Experiment gives NaBiO3 (R-3) a volume of 14.31 Å³/atom (diffraction). We ran r2SCAN on ilmenite sodium bismuthate(V) and found that its volume is 14 Å³ per atom.